Calculated properties

RbTiO(PO₄) (Pna2₁, No. 33) by r²SCAN0 -> volume 14 Å³/atom; vs lab value: volume 14.00 Å³/atom (diffraction)
Hf₄MoSi₃ (I4/mcm, No. 140), (110)-plane biaxial strain: +0.8% by r²SCAN -> volume 17 Å³/atom
La8As2PNS3 (C2/m) by r²SCAN -> volume 28 Å³/atom
Mo₄MgGeC₂ (P-6m2, No. 187) by LDA -> volume 13 Å³/atom
V₆Mo (R-3, No. 148), (0001)-plane biaxial strain: -3% by PBEsol -> volume 13 Å³/atom
ZrTiIr (Imma, No. 74) by r²SCAN -> volume 18 Å³/atom
La2MgNi2 (Cmmm) by r²SCAN -> volume 24 Å³/atom
Hf2WAu (Cmmm) by r²SCAN+D3(BJ) -> volume 19 Å³/atom
W2MoAl4Ge2 (C2) by r²SCAN -> volume 15 Å³/atom
TiSe5 (Cmcm), +1.2% biaxial strain in the (010) plane by r²SCAN+D3(BJ) -> volume 25 Å³/atom
Na₃In₃SeS₅ (P31m, No. 157) by HSE06 -> volume 22 Å³/atom
YPt₅Si (P4/mmm, No. 123) by r²SCAN -> volume 16 Å³/atom